Computed values

[r²SCAN+U] MnSnO4 (space group P2/c, No. 13): ρ = 6.28 g/cm3
[GGA-PBEsol] D022 TiAl3 (space group I4/mmm, No. 139): density of electronic states g(E) within roughly 0.2 eV on either side of the Fermi level = 0.431 states/eV per atom, avg. Fermi velocity vF = 4.635 10⁵ m/s, GH = 92.12 GPa, aggregate Young's modulus Y (VRH) = 216.7 GPa, second-order elastic constant C11 = 201.8 GPa, second-order elastic constant C12 = 90.05 GPa [measured: shear modulus 93 GPa (tI8, polycrystal, average of single-crystal constants), Young's modulus 215 GPa, C11 217.7 GPa (tetragonal, single crystal), C12 57.7 GPa (tetragonal, single crystal)]
[PBE+D4] rocksalt NaBr (space group Fm-3m, No. 225): cell volume per atom = 26.9 Å^3/atom [measured: volume 26.64 Å³/atom (diffraction)]
[LDA] Zr2TiSnN4Cl4 (space group Fmm2, No. 42) (remark: doubtful: it includes the strain energy of another functional's geometry): enthalpy of formation = -1.71 eV per atom
[r²SCAN+U+rVV10] FeWCl6 (space group R3, No. 146): maximum atomic magnetic moment μ_max = 3.98 μ_B, saturation magnetic polarisation Js = 0.00 T, FM stabilisation energy against the most favourable competing order = -191.8 meV per magnetic atom
[r²SCAN] Cs2Te3 (space group Cmc21, No. 36), +1.5% shear strain between [100] and [010]: hole conductivity effective mass (directional harmonic mean) = 1.279 m₀, strain energy = 0.238 meV per atom, shear stress τ = 0.108 GPa
[r²SCAN] Cs2ReBr6 (space group Fm-3m, No. 225): ρ = 4.85 g/cm3, ΔE vs. competing phases = -124 meV per atom, cohesive energy (E_coh) = 3.16 eV per atom
[r²SCAN] Ca3GdBi3 (space group P213, No. 198): cell volume per atom = 31.7 Å^3/atom